DFT results

Compound  Symmetry  System  Theory  Remark  Result  measured
V9Te8  P1  -  r²SCAN  -  ΔE to next VB (same spin) 0.01 eV  -
LaYAu2  Amm2  -  r²SCAN  -  ε2^inter(3 eV) 5.3; ε2^inter(5 eV) 6.9  -
R-3m CuRhO2(10-14) on R-3c In5Cl9(10-11)  -  -  r²SCAN+rVV10  -  minimum interfacial distance 2.00 Å  -
Ta2PtS6  C2/m  -  r²SCAN+rVV10  -  mean ε2 over 800–2500 nm (interband only, no Drude term) 4.7  -
SnGeS3  P21/c  -  HSE06+D3  -  cell volume per atom 23 Å^3/atom  volume 24.47 Å³/atom (diffraction)
InB4N5  I-4  -  SevenNet-l3i5 (machine-learned potential)  -  C44 170.3 GPa; Poisson's ratio from the Hill-averaged bulk and shear moduli 0.263; longitudinal wave velocity of the polycrystalline aggregate 9.389 km/s; polycrystalline transverse sound velocity 5.326 km/s; θD^el 902.6 K  -
rock salt lanthanum antimonide  -  -  r²SCAN+rVV10  -  bulk modulus B0 57 GPa  bulk modulus 71.5 GPa
TlPbTiBr6  P1  -  HSE  -  calculated minimum vertical gap between the valence and conduction bands 2.49 eV; calculated E_gap with SO coupling 2.44 eV  -
Ag2Ir2O5  Cm  -  r²SCAN  -  volumetric mass density 10.25 g cm⁻³; formation energy with respect to competing phases 28 meV per atom; cohesion energy 4.45 eV atom⁻¹; N(EF) 0.42 per eV per atom  -
B0.55C0.28H0.17 glass (density 2.052 g/cm³)  -  -  r²SCAN+rVV10  a learned potential made the glass  calculated pressure 0.2 GPa  -
Gd2OsIrP2O2  P-4m2  -  r²SCAN  -  Gd 5d projected DOS at the Fermi level (states/eV per Gd atom) 0.093; Gd 4f projected DOS at the Fermi level (states/eV per Gd atom) 0.017; Os 5d projected DOS at the Fermi level (states/eV per Os atom) 0.25; Ir 5d projected DOS at the Fermi level (states/eV per Ir atom) 0.16; P 3p projected DOS at the Fermi level (states/eV per P atom) 0.15; O 2p projected DOS at the Fermi level (states/eV per O atom) 0.021  -
monoclinic strontium iron tungstate  -  -  r²SCAN+U  -  calculated E_gap 1.6 eV  -
Ca2NiCu3Sb4  P-4m2  -  r²SCAN  -  Fermi-level density of states 0.39 per eV per atom  -
Zr6PtSb2  P-62m  -  r²SCAN  -  temperature coefficient of resistivity at 300 K 0.36 % per K; volume resistivity at 77 K 8.1 μΩ-cm; electrical resistivity ρ at 300 K of a 8 nm wire oriented along the most favourable of the three axes 26 μΩ-cm; current-weighted electron mean free path at 300 K 4.3 nm; Drude scattering time τ at 300 K 9.8 fs; Wiedemann–Franz electronic thermal conductivity at 300 K 15 W m⁻¹ K⁻¹  -
Fr3NiFe2O6  P-3  -  r²SCAN+U  -  formation energy from the elements -1.5 eV atom⁻¹  -
CsAg2Br2Cl  Cmcm  -  r²SCAN+rVV10  -  principal EFG component Vzz at the Cs site 6.69 ×10²¹ V/m²; quadrupole asymmetry parameter for cesium 0.30; Cs quadrupolar coupling constant CQ (absolute value) 0.555 MHz; highest ν_NQR(Cs) 0.118 MHz; principal EFG component Vzz at the Ag site 5.51 ×10²¹ V/m²; quadrupole asymmetry parameter for silver 0.88  -
C15H13N3O4  P21  -  r²SCAN+rVV10  -  cell volume per atom 9 Å^3/atom  -
Hf2Ti3C4  C2/m  spin-orbit: if heavy  Ziman's formula (on r²SCAN's electron-phonon coupling, with PBEsol's spin-orbit correction)  -  d ln ρe-ph/dT at T = 300 K (r2SCAN, SOC-corrected where applicable) 0.488 % per K  -
C4H6CdClN3O3S  P-1  -  r²SCAN+rVV10  -  principal EFG component Vzz at the S site -1.54 ×10²¹ V/m²; quadrupole asymmetry parameter for sulfur 0.99; S quadrupolar coupling constant CQ (absolute value) 2.58 MHz; highest ν_NQR(S) 1.49 MHz; principal EFG component Vzz at the Cl site -6.28 ×10²¹ V/m²; quadrupole asymmetry parameter for chlorine 0.47  -
Zn5S2SeTe2  R3m  uniaxial strain ε = +1.5% along [1-100]  Stillinger-Weber (force field)  -  minimum optical phonon frequency ω_min at the Γ point (imaginary modes negative) 42.51 cm⁻¹  -
Y4Cu3Ga  R-3m  -  r²SCAN  -  principal EFG component Vzz at the Ga site -1.23 ×10²¹ V/m²; quadrupole asymmetry parameter for gallium 0.00; Ga quadrupolar coupling constant CQ (absolute value) 5.08 MHz; highest ν_NQR(Ga) 2.54 MHz  -
LiBSe3  P-1  -  r²SCAN  -  ΔE(VB1–VB2) 0.35 eV  -
Sr2Ir5B4  Fmmm  (001) surface, ending in half a plane of Ir over Sr  r²SCAN  -  isotropic part of the surface stress tensor (positive for tension) 1.3 N/m  -
CdI2-type vanadium diiodide  -  uniaxial strain ε = -3% along [1-100]  rVV10  -  magnetic moment 1.0 μ_B/atom  -